Task: estimate the r²SCAN+rVV10 with HSE06 band edges result for the CaO(100) (Fm-3m)/Mg3BN3(10-12) (P63/mmc) interface.
Answer: valence offset (film less substrate) -1.32 eV and conduction offset (film less substrate) 1.42 eV

Task: estimate the HSE06 with spin–orbit coupling result for holes in Ir2ZnSe4 [No. 227].
Answer: Seebeck coefficient at 300 K (doping 1e+18 per cm³) 684 μV/K, Seebeck coefficient at 300 K (doping 1e+19 per cm³) 487 μV/K, Seebeck coefficient at 300 K (doping 1e+20 per cm³) 295 μV/K and Seebeck coefficient at 300 K (doping 1e+21 per cm³) 130 μV/K

Task: estimate the PET-OMAD-S (machine-learned potential) result for SnHgCuAgTe4 [No. 82] (external pressure of 8 GPa).
Answer: lowest optical phonon at the zone centre (negative if imaginary) -29.92 cm⁻¹

Q: What does HSE06 give for ZnV4C2As [No. 187]?
A: The lowest optical phonon at the zone centre (negative if imaginary) is 101.8 cm⁻¹.

Task: estimate the r2SCAN result for In2Pt3Sc2 [No. 12].
Answer: states at the Fermi level 0.48 per eV per atom

Task: estimate the r2SCAN result for layered perovskite Ti2Nd2O7.
Answer: volume 12.4 Å³ per atom
Experiment gives it a volume of 12.25 Å³/atom (diffraction).

Q: What does HSE06 give for ordered Ga0.5Al0.5N [No. 31] ((001) biaxial strain, ε∥ = -4.5%, ε⊥ = 0)?
A: The calculated band gap is 4.76 eV.

Task: estimate the r2SCAN result for Al7Cu2YLa2 [No. 166].
Answer: field gradient Vzz (Cu) -0.87 ×10²¹ V/m², field gradient's asymmetry (Cu) 0.00, quadrupole coupling size (Cu) 4.64 MHz and highest NQR line (Cu) 2.32 MHz